{"formula": "WFe₅", "sg": "#216", "xc": "DFT-r2SCAN", "volume [Å³/atom]": 12.4}
{"formula": "In4BPAs4", "sg": "Imm2", "xc": "GFN1-xTB (tight binding)", "volume [Å³/atom]": 24.2}
{"formula": "B1 strontium oxide", "xc": "DFT-r2SCAN", "volume [Å³/atom]": 17.2, "experimental value": "volume 17.18 Å³/atom (diffraction)"}
{"formula": "Li4RhPdTl2", "sg": "P-4m2", "xc": "DFT-r2SCAN", "volume [Å³/atom]": 16.2}
{"formula": "InAl₅AsSb₅", "sg": "#156", "case": "biaxial ε_∥ = +3%, (112̄0) plane", "xc": "DFT-HSE06", "volume [Å³/atom]": 30.5}
{"formula": "Pb₆Bi₂Se₂S₇", "sg": "#166", "xc": "r²SCAN+rVV10", "volume [Å³/atom]": 26.8}
{"formula": "Ta₂Co₂Ag", "sg": "#127", "xc": "DFT-r2SCAN", "volume [Å³/atom]": 14.6}
{"formula": "bismuth tungstate (Bi₂WO₆)", "sg": "#41", "case": "biaxial ε_∥ = -3%, (001) plane", "xc": "DFT-r2SCAN", "volume [Å³/atom]": 13.3, "experimental value": "unstrained Bi2WO6 (Pca21): volume 13.55 Å³/atom (diffraction)"}